First-principles data

Formula; Space group; Case; Theory; Average volume per atom [Å^3/atom]; experiment
SnTiZn; P6₃/mmc, no. 194; -; r2SCAN; 17.9; -
Mo₂O₈Zr; P3̄m1, no. 164; under uniaxial strain of +2% in the [11̄00] direction; HSE06+D3; 16.4; unstrained Mo2O8Zr (C2/c): volume 13.00 Å³/atom (diffraction)
Heusler AlCo₂Nb; -; -; TM; 12.9; -
ordered HfPtZn₀.₅Hg₀.₅; C2/m, no. 12; -0.8% (001) biaxial strain; SevenNet-l3i5 (machine-learned potential); 18.1; -
Pt₂Ta; Immm, no. 71; -; r2SCAN; 15.8; Pt2Ta (Cmcm): volume 15.90 Å³/atom (diffraction)
MgNb6O16; Pm; -; r2SCAN; 11.8; -
AgCu₇Pd₄; P1̄, no. 2; -; r2SCAN; 13.2; -
Al₂CdS₄; R3̄m, no. 166; -; rVV10; 22.0; Al2CdS4 (I-4): volume 22.82 Å³/atom (diffraction)